Simulation summary

hybrid DFT (HSE06) run on RbGdTi2O6 [Cmc21] (remark: the magnetic order is undecided) finished: largest atomic moment = 6.88 μB, magnetisation = 0.00 T, lead of parallel spins over the best other order = -1 meV per magnetic atom
r²SCAN with HSE06 band edges run on 2-MnP4, Si_P, crystallographic site 2i, (x, y, z) = (0.4, 0.3, 0.96) finished: transition level above valence band (0/-1) = 0.03 eV, transition level below conduction band (0/-1) = 1.50 eV
DFT (r2SCAN) run on monoclinic Au2 Bi1 In2 Sn1 [Cm, no. 8] finished: volume = 25.5 Å³ per atom
r²SCAN+rVV10 with HSE06 band edges run on tetragonal ZnF2 (110) on a cubic CdTe (100) substrate, coincidence cell 2 finished: valence offset (film less substrate) = -3.88 eV, conduction offset (film less substrate) = 0.981 eV
DFT (r2SCAN) run on trigonal B1 Ga6 Ni10 [P-31m, no. 162] finished: absorption of a small sphere in water (400 to 700 nm) = 18 μm²/μm³, absorption of a small sphere in water (700 to 1350 nm) = 6.0 μm²/μm³
DFT (r2SCAN) run on rhombohedral Au7 Ga3 In1 O14 Rh3 [R3, no. 146] finished: lattice thermal conductivity in its best direction at 300 K by the Boltzmann equation in r2SCAN = 19.77 W/(m K), share of the lattice thermal conductivity in r2SCAN at 300 K that is left in grains of 50 nm = 36 %
RPA+ on r²SCAN's orbitals run on Ge, H_i migration, diamond-cubic, singly negative finished: migration barrier (in all three dimensions) = 0.62 eV
r²SCAN with HSE06 band edges run on orthorhombic B1 Cu1 Se2 [Pna2_1, no. 33], B_i (remark: further charges may be stable) finished: zero phonon line (electron capture at charge +1) = 1.49 eV, relaxation energy (electron capture at charge +1) = 0.13 eV, mean phonon energy (electron capture at charge +1) = 49 meV, lower bound on the Huang Rhys factor (electron capture at charge +1) = 2.6, classical barrier to nonradiative capture (electron capture at charge +1) = 3.56 eV, emission peak if radiative (electron capture at charge +1) = 1.36 eV
the Hubbard-I limit (on PBEsol, with multiplets scaled to measurement) run on trigonal La3 Ni4 Sm1 [P3m1, no. 156] finished: f ion's valence in the Hubbard-I limit = 3, energy to bring an electron from the filled bands into the f shell, in the Hubbard-I limit = 0.8 eV
DFT (r2SCAN) run on tetragonal As2 Mn1 Pd7 Te2 [I4/mmm, no. 139] finished: states at the Fermi level per eV per atom of its element (Mn 3d) = 0.18, states at the Fermi level per eV per atom of its element (Pd 4d) = 0.21, states at the Fermi level per eV per atom of its element (As 4s) = 0.034, states at the Fermi level per eV per atom of its element (As 4p) = 0.42, states at the Fermi level per eV per atom of its element (Te 5s) = 0.026, states at the Fermi level per eV per atom of its element (Te 5p) = 0.51
hybrid DFT (HSE06) run on monoclinic N2 Pt1 S2 [C2/m, no. 12], Si_N finished: transition level above valence band (+1/0) = 1.95 eV, transition level below conduction band (+1/0) = 0.72 eV, transition level above valence band (0/-1) = 2.17 eV, transition level below conduction band (0/-1) = 0.50 eV
DFT (r2SCAN) run on triclinic As2 Cs2 Mo1 O9 [P-1, no. 2] finished: electrons per atom (filled shells, As 4p) = 1.2, band centre from the valence band top (filled shells, As 4p) = -4.32 eV, electrons per atom (filled shells, O 2p) = 4.9, band centre from the valence band top (filled shells, O 2p) = -2.04 eV
HSE06 + spin-orbit coupling run on CuAu-ordered CuInS2 finished: undoped conductivity over relaxation time (600 K) = 9.6e-05 ×10¹⁸ per Ω m s, undoped conductivity over relaxation time (900 K) = 0.0069 ×10¹⁸ per Ω m s
DFT (r2SCAN) run on orthorhombic Ni1 Se1 Y2 [Cmcm, no. 63] finished: unscreened plasma energy of free electrons = 2.79 eV, least unscreened plasma energy over polarisations = 1.80 eV, lowest plasmon = 12.69 eV, plasmonic quality −ε1/ε2 at 633 nm = 0.15, sunlight absorbed by an opaque piece = 49 %, daylight through a 10 nm film = 43 %
r²SCAN+U run on monoclinic Al1 F3 Mn2 O2 [Cc, no. 9] finished: calculated band gap = 2.92 eV
r²SCAN+rVV10 run on monoclinic Li1 Pb1 Rb1 S2 [C2/m, no. 12] finished: electron mass (along b) = 0.22 m_e, electron mass (at 19° from [101]) = 0.52 m_e, electron mass (at 9° from [10−1]) = 0.74 m_e
r²SCAN+rVV10 shifted to the HSE06 gap run on orthorhombic C6H8BKN4 [Cmc2_1, no. 36] finished: refractive index at 589 nm (along a) = 1.71, refractive index at 589 nm (along b) = 1.72, refractive index at 589 nm (along c) = 1.68
r²SCAN+rVV10 run on Fm-3m Ag(111) on P63/mmc LaSeF(0001), fit 2 (remark: this method failed a lab check: work of separation) finished: work of separation = 0.776 J/m²
DFT (r2SCAN) run on CuMg3Sn2S8 [Imm2] finished: bulk modulus = 70 GPa
DFT (r2SCAN) run on monoclinic Ca1 Co1 N2 Sr1 [C2/m, no. 12], 300 K finished: lattice thermal conductivity = 6.7 W/(m K), isotopically pure lattice thermal conductivity = 6.7 W/(m K), lattice thermal conductivity in 100 nm grains = 4.5 W/(m K), lattice thermal diffusivity = 3.3 mm²/s, isochoric heat capacity = 2.04 MJ/(m³ K), heat capacity weighted anharmonic linewidth percent of frequency = 2.1
DFT (r2SCAN) run on tetragonal Al1 Mg1 Pt6 [P4/mmm, no. 123] finished: reflectance (450 nm) = 66 %, reflectance (550 nm) = 62 %, reflectance (633 nm) = 57 %, reflectance (650 nm) = 57 %
DFT (r2SCAN) run on monoclinic Ag2 Ca3 Sr4 [C2/m, no. 12] finished: elastic constant (C46) = -0.9 GPa
DFT (r2SCAN) run on orthorhombic B2 Ba1 Ga2 O7 [Cmcm, no. 63] finished: field gradient Vzz (Ba) = -11.7 ×10²¹ V/m², field gradient's asymmetry (Ba) = 0.68, quadrupole coupling size (Ba) = 67.0 MHz, highest NQR line (Ba) = 36.0 MHz, field gradient Vzz (Ga) = 2.29 ×10²¹ V/m², field gradient's asymmetry (Ga) = 0.39
DFT (r2SCAN) run on tetragonal Cd1 Mg2 O4 Zn1 [P-4m2, no. 115], -0.5% uniaxial deformation along [001] finished: lowest optical phonon at the zone centre (negative if imaginary) = 79.46 cm⁻¹, mean electronic relative permittivity = 3.695, long-wavelength refractive index (mean over directions) = 1.922
DFT (r2SCAN) run on tetragonal Ag2 Al1 B1 O4 [I-4, no. 82] finished: highest phonon frequency = 997 cm-1, highest longitudinal phonon frequency at gamma = 997 cm-1, mean phonon frequency = 425 cm-1, Debye temperature of the mean phonon frequency = 815 K, widest phonon gap = 124 cm-1, zero point energy = 79.0 meV/atom
r²SCAN+rVV10 run on orthorhombic Ge1 Se2 Sn1 [Pmn2_1, no. 31], +0.5% uniaxial deformation along [100] finished: volume = 25.5 Å³ per atom
DFT (r2SCAN) run on monoclinic N3 Sc4 Si3 Ti2 [C2/c, no. 15] finished: calculated band gap = 0.00 eV
DFT (r2SCAN) run on L12 ScIn3(2 1 1) finished: work function = 3.96 eV
DFT (r2SCAN) run on hexagonal Cu1 Ga3 Zr2 [P6_3/mmc, no. 194] finished: magnetisation = 0.14 T, spin polarisation at Fermi level = -18 %
DFT (r2SCAN) run on trigonal O6 Sr1 Te1 Zr1 [P312, no. 149], 600 K finished: median free path (heat carriers) = 11 nm, median speed (heat carriers) = 2.5 km/s, median lifetime (heat carriers) = 4.4 ps
DFT (r2SCAN) run on BaSr3Pt8 [R3m] finished: mean interband ε2 from 800 to 2500 nm = 25
r²SCAN+U run on triclinic Cu3 F8 Ti1 [P1, no. 1] finished: energy above hull = 87 meV/atom, density = 4.22 g/cm³